{"formula": "Al2Cu", "sg": "Immm", "xc": "DFT (PBEsol)", "volume [Å^3/atom]": 14.2, "lab value": "Al2Cu (I4/mcm): volume = 14.96 Å³/atom (diffraction)"}
{"formula": "Li2BaZn2", "sg": "R-3m", "xc": "DFT (r2SCAN)", "net magnetic moment μ [μB/atom]": 0.00}
{"formula": "ClFRb", "sg": "I4/mmm", "xc": "r²SCAN+rVV10", "crystal density [g/cm^3]": 3.23, "formation energy ΔE_cp relative to the most competing phases [meV/atom]": -24, "energy of cohesion [eV/atom]": 3.07}
{"formula": "antifluorite Li2Te", "sg": "Fm-3m", "xc": "GW (G₀W₀@PBE)", "calculated direct band gap [eV]": 4.605}
{"formula": "CuAl2-type AgIn2", "case": "at a pressure of 4 GPa", "xc": "revPBE", "calculated bandgap energy [eV]": 0.00, "lab value": "AgIn2 (C16, I4/mcm) at ambient pressure: band gap = 0 eV (a metal, no gap)"}
{"formula": "MnFeNbO6", "sg": "Pna21", "xc": "r²SCAN+U", "ΔE_f [eV/atom]": -2.18}
{"formula": "BCoLiO3", "sg": "Cc", "case": "double counting: following, kelvin: 600", "xc": "PBEsol+DMFT at 600 K, paramagnetic", "DMFT band gap in the paramagnetic phase [eV]": 4.3, "largest long-lived local moment along one axis in paramagnetic DMFT [μB]": 2.9, "largest equal-time local moment ⟨m_z²⟩^(1/2) from dynamical mean-field theory (DMFT) [μB]": 2.89}
{"formula": "GaN2Y", "sg": "P-4m2", "case": "at a pressure of 7.5 GPa", "xc": "GW (G₀W₀@LDA)", "calculated direct band gap [eV]": 2.871}
{"formula": "tetragonal spinel CaMn2O4", "case": "start: r²SCAN", "xc": "spin-polarised G₀W₀@r²SCAN (with PBEsol+U's spin-orbit coupling added)", "r2SCAN+G0W0 band gap with SOC [eV]": 2.95, "conduction band edge spin splitting (r2SCAN+G0W0 with SOC) [eV]": 0.00, "spin-orbit-corrected offset of the lowest empty d level above E_C in single-shot GW starting from r2SCAN [eV]": 0.00}
{"formula": "Ag2HgO2", "sg": "P41212", "xc": "r²SCAN+rVV10", "ΔE_f [eV/atom]": -0.29}
{"formula": "NaSe4Ta2", "sg": "Imm2", "xc": "r²SCAN with spin-orbit coupling", "average spin splitting at the Fermi level (r2SCAN) [meV]": 150}
{"formula": "Cd2CuLuSe4", "sg": "P3m1", "case": "temperature: 300, bands: hse06, carriers: electrons, doping: 19", "xc": "phonons at Γ and the response to a field (r²SCAN+rVV10)", "static relative permittivity supplied to AMSET": 12.4, "effective polar optical phonon energy ħω_po [meV]": 23}